Simulation summary

At the DFT (LDA) level, KLiTe (P4/nmm, no. 129) (at 4 GPa) (remark: doubtful) shows a mean electron effective mass of 0.24 m_e.
According to DFT-PBEsol, MoW2 (I4/mmm) (on the lattice of NbW2) has a lowest optical phonon at the zone centre (negative if imaginary) of 136.8 cm⁻¹, a resistivity from phonons at 300 K (in the basal plane) of 6.483 μΩ cm, a resistivity from phonons at 300 K (along c) of 6.671 μΩ cm, an electron-phonon coupling constant λ of 0.348 and an electrons' mean free path at 300 K of 13.56 nm.
At the DFT-r2SCAN level, Ba2YF7 (Immm) shows a density of 5.29 g/cm³, an energy above competing phases of 50 meV/atom and a cohesive energy of 5.72 eV/atom.
At the DFT-r2SCAN level, rhombohedral GeSe shows a volume of 23.5 Å³/atom. As measured, GeSe (Pnma) has a volume of 22.57 Å³/atom (diffraction).
At the r2SCAN+rVV10 level, AgAlP2Se6 (P2/c) shows a density of 4.71 g/cm³ and a cohesive energy of 3.39 eV/atom.
At the DFT-r2SCAN level, Li2HOI (001) (Pnma, no. 62) (9.7 Å thick film) shows a surface electron affinity of 1.63 eV.
According to DFT-PBEsol, K4BrF3 (Pm-3m, no. 221) has a mean electronic relative permittivity of 2.141, a long-wavelength refractive index (mean over directions) of 1.463 and a birefringence (extraordinary less ordinary index) of 0.000.
According to DFT (LDA), ZrTaCN (P4/mmm) has a lowest optical phonon at the zone centre (negative if imaginary) of 181.6 cm⁻¹.
At the drift-diffusion with HSE06 capture coefficients and radiative matrix elements, and fixed Auger coefficients level, the (Ca, P) defect pair in the Ga19In17N36 layer (d = 8 nm) shows an internal quantum efficiency at 1000 A/cm² of 21.0 %.
According to DFT-r2SCAN, ordered Na0.25Li0.75H (Pm-3m, no. 221) has a formation energy of -0.37 eV/atom.
At the DFT-r2SCAN level, Zr3Ni2S2 (R-3m, no. 166) shows a volume of 16.9 Å³/atom.
According to PET-OMAD-S (machine-learned potential), HfTiC2 (I41/amd) (remark: without LO-TO splitting) has a highest zone-center phonon frequency of 633 cm-1.
According to DFT-PBE, Ba3Pb5 (Cmcm, no. 63) has a volume of 38.0 Å³/atom. In the lab, it shows a volume of 35.91 Å³/atom (diffraction).
According to r2SCAN+U, Mn2FeBr3Cl3 (Pmn2_1, no. 31) has a net magnetic moment of 0.00 μB/atom.
According to DFT-r2SCAN, LiTlSr2O4 (I4/mmm, no. 139) has a formation energy of -2.05 eV/atom.
At the DFT-PBEsol level, antifluorite K2Se shows a volume of 36.4 Å³/atom. Measurements on it find a volume of 37.69 Å³/atom (diffraction).